r2SCAN predicts that scandium rhodium silicide (Sc3Rh2Si4) (space group C2/m) has a Vzz at the Rh nucleus of 5.66 ×10²¹ V/m² and a ηQ(Rh) of 0.96.
r2SCAN gives intermetallic Sc3Ag4 (space group I4/mmm) a magnetization M of 0.00 Bohr magnetons per atom.
r2SCAN+rVV10 gives lead tin arsenide (PbSn2As2) (space group R-3m) a mean atoms-in-molecules (AIM) basin volume for Pb of 26.1 Å³, a mean atoms-in-molecules (AIM) basin volume for Sn of 25.2 Å³ and a mean atoms-in-molecules (AIM) basin volume for As of 27.4 Å³.
r2SCAN predicts that intermetallic Mg3PdPt (space group Cmcm) has an average partial charge on magnesium by Bader partitioning of 1.54 e, an average partial charge on palladium by Bader partitioning of -1.90 e and an average partial charge on platinum by Bader partitioning of -2.70 e.
r2SCAN gives Ti6Nb3Pd (space group P21/m) a formation enthalpy of -0.08 eV/atom.
r2SCAN predicts that yttrium nickel platinum silicide (Y2NiPt4Si3) (space group P-4m2) has a Vzz at the Y nucleus of 2.71 ×10²¹ V/m², a ηQ(Y) of 0.06, a Vzz at the Ni nucleus of -0.93 ×10²¹ V/m², a ηQ(Ni) of 0.00, a size of the Ni NMR quadrupolar coupling CQ of 3.66 MHz and a maximum nickel nuclear quadrupole resonance (NQR) frequency of 1.83 MHz.
r2SCAN+rVV10 predicts that ZnAs2 (space group Pna21) has a mean atomic volume of 23.0 Å³/atom. Measurements on ZnAs2 (P21/c) find a volume of 23.29 Å³/atom (diffraction).
r2SCAN gives Al replacing Sn in a-SnO2 (mean of the individual site values) (remark: the same calculation in HSE06 failed its lab check; a learned potential made the glass) an ε(0/1-) − Ev of 0.26 eV.
r2SCAN+rVV10 gives C12H24MnN10O10 (space group P-1) an effective mass of holes in a direction inclined at 8° to [1−10] of 29 m_0.
HSE06 with spin–orbit coupling predicts that hole-type charge carriers in cadmium chromium oxide (CdCrO4) (space group Cmcm) has a maximum S²σ/τ at room temperature for abs(S) ≥ 100 μV/K of 4.7 ×10¹⁰ W/(m K² s).
r2SCAN predicts that strontium iridium tin phosphide (SrIr4SnP2) (space group P4/mmm) has a Sr 4d PDOS at EF (states/eV/Sr atom) of 0.13, an Ir 5d PDOS at EF (states/eV/Ir atom) of 0.30, a Sn 5s PDOS at EF (states/eV/Sn atom) of 0.073, a Sn 5p PDOS at EF (states/eV/Sn atom) of 0.092 and a P 3p PDOS at EF (states/eV/P atom) of 0.34.
r2SCAN predicts that platinum indium germanide (PtInGe) (space group Cmce) has a ρ of 11.13 g/cm^3, a decomposition energy ΔEd (compound minus competing phases) of 67 meV atom⁻¹, an energy of cohesion of 4.39 eV/atom and a density of states at the Fermi energy of 0.26 per eV per atom.
PBEsol gives intermetallic MgLaAlPb2 (space group P3m1) a DOS near EF (about ±0.2 eV) of 0.186 states/eV per atom.
r2SCAN gives intermetallic Mg5Ag4In (space group P4/mmm) a C11 of 77.9 GPa, a C12 of 57.9 GPa, a C13 of 57.1 GPa, a C33 of 70.7 GPa, a C44 of 42.2 GPa and a C66 of 46.6 GPa.
r2SCAN gives Y3ZnAl3 (space group C2/m) an Y 4d PDOS at EF (states/eV/Y atom) of 0.75, a Zn 3d PDOS at EF (states/eV/Zn atom) of 0.013 and an Al 3p PDOS at EF (states/eV/Al atom) of 0.28.
PBEsol gives tantalum vanadium nitride (Ta2VN3) (space group Cm) a lowest zone-center optical phonon frequency (negative if imaginary) of 179.4 cm^-1.
r2SCAN+rVV10 predicts that Bi2OS2 (space group P4/nmm) has a linear pressure coefficient of Eg of -23.3 meV/GPa, a calculated dE_g/d ln V of 1.56 eV, a calculated slope of the minimum direct gap vs. ln(V/V0) of 1.54 eV and a bulk modulus (K) of 67.2 GPa.
r2SCAN with spin–orbit coupling predicts that copper vanadium oxide (Cu2V2O7) (space group C2/m) has an orbital moment of Cu with magnetisation in the [0.59 0 1] direction of 0.030 μB and an orbital moment μL of Cu for b-axis magnetisation of 0.030 μB.
LDA gives lutetium scandium tantalum oxide (LuScTa2O8) (space group I-4m2) an electron band mass of 1.10 m_0.
r2SCAN+rVV10 predicts that NbHf2Se2Te4 (space group P3m1) has a lowest zone-center optical phonon frequency (negative if imaginary) of 18.37 cm^-1.
r2SCAN predicts that Al2CaSi2O8 (space group P-3c1) has a mean atomic volume of 12.8 Å³/atom. When Al2CaSi2O8 (P-1) is measured, the volume is 12.86 Å³/atom (diffraction).
r2SCAN gives silver nickel oxide (Ag3Ni2O4) (space group P6_3/mmc) a resistivity–mean free path product along the worst axis of 98.6 ×10⁻¹⁶ Ω m² and a transport spin polarization of 19 %.
r2SCAN gives ErAsTe (space group Pnma) (T/K = 300) a lattice thermal conductivity (κl) along [100] of 4.0 W/(m·K), a lattice thermal conductivity κl in the b direction of 5.8 W/(m·K) and a lattice thermal conductivity κl in the c direction of 3.0 W/(m·K).
M05-2X predicts that GaBP2 (space group P-4m2) (on the lattice of GaBAs2) has a calculated lowest direct band-gap energy E_dir of 3.829 eV.
r2SCAN+rVV10 gives P6/mmm YCu5(11-21) on P42/mnm TiO2(100) (remark: this method failed a lab check: work of separation) a work of separation W_sep of 1.41 J m-2.
LAK gives Ga4AsBi3 (space group I-42m) a DOS near EF (about ±0.4 eV) of 0.051 states/eV per atom.
r2SCAN predicts that Sn3WP6O24 (space group R3) (remark: signs depend on the cell's orientation) has an ionic Pockels tensor component r33^ion of 0.45 pm/V, an ionic Pockels tensor component r13^ion of -0.77 pm/V, an ionic Pockels tensor component r22^ion of -0.33 pm/V, an ionic Pockels tensor component r11^ion of 0.13 pm/V, an ionic Pockels tensor component r51^ion of 0.20 pm/V and an ionic Pockels tensor component r41^ion of -0.08 pm/V.
r2SCAN with spin–orbit coupling predicts that hole-type charge carriers in cadmium zinc tin arsenide (CdZnSn2As4) (space group I-4) (remark: The undoped crystal's own electrons and holes change the coefficient by 10 μV/K or more up to 10¹⁸ per cm³ at 300 K, up to 10¹⁹ at 600 K and up to 10²⁰ at 900 K, and the second set's often at heavier doping and lower temperature too. Those values, of which some even have their sign reversed, hang on the gap, and on giving electrons and holes the same relaxation time. r2SCAN usually makes a gap too narrow. HSE06 gives these bands a gap of 0.45 eV) has a S (300 K, doping 1e+18 cm⁻³) of 166 μV/K, a S (300 K, doping 1e+19 cm⁻³) of 248 μV/K, a S (300 K, doping 1e+20 cm⁻³) of 104 μV/K and a S (300 K, doping 1e+21 cm⁻³) of 41 μV/K.
r2SCAN+rVV10 gives TlBiS2(0001) (R-3m) covered by Pt(111) (Fm-3m) a shortest nearest-neighbour distance across the interface of 2.71 angstrom and an interfacial dipole of 1.96 eV.
r2SCAN with HSE06 band edges predicts that La on Ca's site in CaTi2O5 (space group Pbam) (in the growth that favours it most) (remark: further charges may be stable; Its formation energy is below zero at every Fermi level, so either the crystal takes up this defect in bulk, or a competing phase that would limit it isn't listed) has a defect formation energy with EF halfway between the VBM and CBM of -1.93 eV.
r2SCAN gives Y3Co11B4 (space group P6/mmm) a volume scaling exponent of the magnetic moment of 1.21 and a bulk modulus (K) of 179 GPa.
r2SCAN shifted to the HSE06 gap predicts that CsNa3N4O12 (space group R32) has a n(E ⊥ c) at 589 nm of 1.64 and a nc(589 nm) of 1.40.